| crystal | space group | case | method | remark | result | experiment |
|---|---|---|---|---|---|---|
| Pd₃S(100) | Cmcm | 11.0-Å-thick slab | DFT-HSE06 | - | work function Φ 4.2 eV | - |
| BiIS | P2₁/m | - | DFT-r2SCAN | - | r²SCAN energy gap without spin-orbit interaction 1.82 eV | BiIS (Pnma): band gap 1.63 eV (band-edge photoluminescence peak at room temperature) |
| BaSe₃Te | Pnma | - | r2SCAN+rVV10 | - | elastic stiffness C44 12.3 GPa; elastic stiffness C55 24.1 GPa; elastic stiffness C66 9.9 GPa | - |
| CrGeTe₃ | R3̄ | - | r2SCAN+rVV10 | - | K0 30 GPa | bulk modulus 48 GPa (298 K, Birch-Murnaghan fit with pressure derivative 4, high-pressure XRD) |
| MoNiZr₂ | P4/mmm | - | DFT-r2SCAN | - | ε1 at 633 nm -2.3; imaginary relative permittivity (2nk) at 633 nm 25 | - |
| Al₅As₅InSb | Pmm2 | - | DFT-PBEsol | without LO-TO splitting | top zone-centre optical mode 368 cm-1 | - |
| LiLu2RuO6 | P21/c | - | DFT-r2SCAN | - | calculated electronic band gap 0.9 eV | - |
| monoclinic HfO2 | P21/c | N on O's site next to Nb on Hf's site | DFT-HSE06 | N_O–Nb_Hf(+6) may not be converged; shallow levels aren't counted | maximum stable defect charge q 6 e | - |
| Ba₂InSe₅Sm | Cmc2₁ | - | r2SCAN+rVV10 | - | E_form -1.9 eV atom⁻¹ | - |
| Bi₃NbO₉Ti | I4mm | - | DFT-r2SCAN | has imaginary modes; without LO-TO splitting | top zone-centre optical mode 816 cm-1 | - |
| Zr2Fe2Al | Immm | - | DFT-HSE06 | - | V/N 16 A^3/atom | - |
| SrAg2SiS4 | I222 | - | DFT-r2SCAN | - | frequency of the strongest Raman-active phonon 392 cm-1; area fraction of the most intense Raman line in per cent 42; scattering efficiency of the most intense Raman band 820 ×10⁻⁹ per cm per sr; differential Raman cross section per unit volume summed over all lines 2000 ×10⁻⁹ per cm per sr; mean optical dielectric constant 5.74 | - |
| TiSnSe4 | C2/m | +2.4% biaxial strain in the (100) plane, other dimensions held | rVV10 | - | mean nearest-neighbor separation 2.660 Å; shortest Sn–neighbor distance in the first coordination shell 2.789 Å; longest Sn bond length in the first coordination shell 2.857 Å | - |
| Al₈Co₄Mg | I4/mmm | - | DFT-r2SCAN | - | PDOS(EF) of cobalt 3d orbitals per eV per atom of Co 0.76; PDOS(EF) of aluminum 3p orbitals per eV per atom of Al 0.24 | - |
| strontianite (CO₃Sr) | - | N incorporated on the O sublattice (N(O)), Wyckoff 4c, x = 0.1, y = 0.25, z = 0.59, in the chemical potential limit that most favors the defect | r2SCAN with HSE06 band edges | further charges may be stable | E_f(q = 0, EF = E_VBM) 2.27 eV; E_f(q = -1, EF = E_VBM) 5.37 eV | - |
| hafnium titanium zirconium oxide glass (Ti/(Hf+Ti+Zr) = 0.35, Zr/(Hf+Ti+Zr) = 0.14) | - | - | r2SCAN+rVV10 | a learned potential made the glass | 300 K min. thermal conductivity (Cahill-Pohl) 1.0 W/(m K); high-temperature k_min from the Cahill model 1.1 W/(m K); longitudinal acoustic velocity 5.25 km s⁻¹; shear wave speed 2.69 km s⁻¹ | - |
| Ta5Nb3 | P4/mmm | - | DFT-r2SCAN | - | dNN(Ta–Nb) 2.85 Å | - |
| O₆Pd₂Zr | P3̄1m | - | AK13 | - | calculated lowest direct band-gap energy E_dir 1.504 eV | - |
| TiGa2Al | I4/mmm | - | DFT-r2SCAN | - | theoretical density 5.805 g/cm³; mean nearest-neighbor separation 2.683 Å; lattice parameter a 3.794 Å; c-axis lattice parameter 8.518 Å; Ti-site bond length averaged over the 12 nearest neighbours 2.795 Å | - |
| GaSeSi | R3̄m | - | r2SCAN+rVV10 | - | elastic stiffness C11 125 GPa; elastic stiffness C12 34.0 GPa; elastic stiffness C13 12.9 GPa; elastic stiffness C33 45.6 GPa; elastic stiffness C44 13.3 GPa; elastic stiffness C14 -1.0 GPa | - |
| rutile MgF2 | P42/mnm | F vacancy, in the growth that favours it most | r2SCAN with HSE06 band edges | - | defect formation energy at mid-gap -0.68 eV | - |
| CrO₈P₂Sn | P2₁/m | - | r2SCAN+U | - | dNN(P–O) 1.50 Å; dNN(Cr–O) 1.98 Å; dNN(Sn–O) 2.00 Å | - |
| Cu3GaAl2Se6 | C2 | electrons | HSE06 + SOC | - | (PF/τ)_max (300 K) 1.6 ×10¹⁰ W/(m K² s); (PF/τ)_max (600 K) 4.2 ×10¹⁰ W/(m K² s); (PF/τ)_max (900 K) 7.3 ×10¹⁰ W/(m K² s) | - |
| MoNbTiV | F4̄3m | - | DFT-r2SCAN | - | molybdenum 4d occupation number per atom 5.4; occupied Mo 4d band centre relative to EF -1.79 eV | - |